TaMoGe2Si2 (space group Amm2); HSE06 hybrid DFT; lowest optical phonon at the zone centre (negative if imaginary): 138.4 cm⁻¹
Ni3Pt2Ag (space group Cm); SevenNet-0 (machine-learned potential); lowest optical phonon at the zone centre (negative if imaginary): 51.14 cm⁻¹
MgO (space group P3m1); r2SCAN meta-GGA; lowest optical phonon at the zone centre (negative if imaginary): 87.96 cm⁻¹; mean lattice thermal conductivity at 300 K: 74.57 W/(m K); lattice thermal conductivity across the c axis at 300 K: 83.75 W/(m K); mean lattice thermal conductivity at 300 K with a single isotope of each element: 82.64 W/(m K) [experiment: MgO (Fm-3m): thermal conductivity = 37.7 W/(m K) (298 K), thermal conductivity = 60 W/(m K) (295 K)]
Pt2P3N (space group P2_1), ε_[010] = -3%, uniaxial; DFT (PBEsol); lowest optical phonon at the zone centre (negative if imaginary): 115.8 cm⁻¹
Mg2SiO4 (space group Cmc2_1); DFT (PBEsol); lowest optical phonon at the zone centre (negative if imaginary): 99.16 cm⁻¹; mean electronic relative permittivity: 3.324; long-wavelength refractive index (mean over directions): 1.823 [experiment: Mg2SiO4 (olivine): refractive index = 1.651 (at 589 nm, mean index)]
Ba4PtPd (space group C2/m); DFT (PBEsol); lowest optical phonon at the zone centre (negative if imaginary): 36.77 cm⁻¹
SnZr3SeTe7 (space group Pm); rVV10; lowest optical phonon at the zone centre (negative if imaginary): 19.70 cm⁻¹
MgHgZnS3 (space group Imm2); r2SCAN meta-GGA; lowest optical phonon at the zone centre (negative if imaginary): 34.21 cm⁻¹; mean electronic relative permittivity: 5.586; long-wavelength refractive index (mean over directions): 2.363